First-principles data

DFT-r2SCAN predicts that Ba₂CdNpO₆ (#14) has an abs(m_spin) on Np (SOC) of 0.95 μB.
r2SCAN+rVV10 with HSE06 band edges gives the trigonal CaI₂(0001)/orthorhombic Ca₃SiO(110) interface a ΔEv (CaI₂ relative to Ca₃SiO) of -3.89 eV and a ΔEc (CaI₂ relative to Ca₃SiO) of -0.168 eV.
DFT-r2SCAN gives YZrRu₂ (#225) a number of electrons in occupied 4d states per Y atom of 2.2, an occupied Y 4d band center relative to the Fermi level of -2.21 eV, a number of electrons in occupied 4d states per Zr atom of 2.8, an occupied Zr 4d band center relative to the Fermi level of -2.19 eV, a number of electrons in occupied 4d states per Ru atom of 7.4 and an occupied Ru 4d band center relative to the Fermi level of -1.91 eV.
DFT-r2SCAN gives ScW₃B₄ (#25) a shear modulus of 207 GPa, a Young's modulus (Y) of 497 GPa, a Poisson's ratio (μ) of 0.20, a crystallographic density Dx of 12.3 g cm⁻³, an incompressibility K of 274 GPa and a Ranganathan–Ostoja-Starzewski anisotropy index of 0.16.
DFT-r2SCAN predicts that YAl2Si2 (P-3m1) has a compression modulus of 83 GPa.
r2SCAN+rVV10 gives LaAuSn (#186) a ΔHf of -1.0 eV atom⁻¹.
r2SCAN+rVV10 with HSE06 band edges predicts that Pm-3m LaAlO3(100) on P4/nmm BiOF(001) has a ΔEv (LaAlO₃ relative to BiOF) of 0.850 eV and a ΔEc (LaAlO₃ relative to BiOF) of 1.52 eV.
DFT-r2SCAN gives Pd2PtAu (P4/mmm) a compression modulus of 193 GPa.
mBEEF predicts that Ba₂ZrSnO₆ (#87) has a theoretical band gap Eg of 4.6 eV. As measured, BaZr0.5Sn0.5O3 (alloy, Pm-3m) has a band gap of 4.2 eV (UV-vis diffuse reflectance at room temperature).
r2SCAN with HSE06 band edges gives S_F in CsAu₂F₇ (#15) (Wyckoff site 4e at 0, 0.68, 0.25, growth conditions giving the lowest defect formation energy) a charge-state +1 formation energy (EF at the VB maximum) of 2.84 eV, a charge-state 0 formation energy (EF at the VB maximum) of 4.70 eV and a charge-state -1 formation energy (EF at the VB maximum) of 7.92 eV.
DFT-HSE06 predicts that YPdP (#194) (in the LaPdP lattice) has a lowest zone-centre optic mode frequency (negative when imaginary) of 63.41 cm⁻¹.
r2SCAN+U predicts that β-NaMnO₂ has a theoretical band gap Eg of 2.0 eV.
DFT-PBEsol predicts that LaPd₅Sn₂ (#139) has a S-wave velocity of the polycrystalline material of 1.748 km/s and a Debye temperature from elastic wave velocities of 224.6 K.
HSE06+D3(BJ) gives C8H12O4 (P-1) a theoretical band gap Eg of 5.1 eV.
r2SCAN+U+rVV10 predicts that TlVF₂ (#166) has a bare intraband plasma frequency ħω_p of 5.51 eV, a lowest plasmon excitation energy of 4.79 eV, an energy width of the transparent range above the plasmon of 0.00 eV, a Q_LSP (−ε′/ε″) at 633 nm of 1.5 and a solar absorptance of an opaque sample of 39 %.
DFT-r2SCAN gives MgRh₄Zn₂Al (#123) (remark: metallic, and in good metals electrons carry most of the heat) a K/G of 1.99, a speed of longitudinal sound waves of 5.75 km/s, a transverse acoustic velocity of 3.15 km/s, a vm of 3.51 km/s, a Debye temperature TD of 438 K and a theoretical minimum κL of 1.2 W/m-K.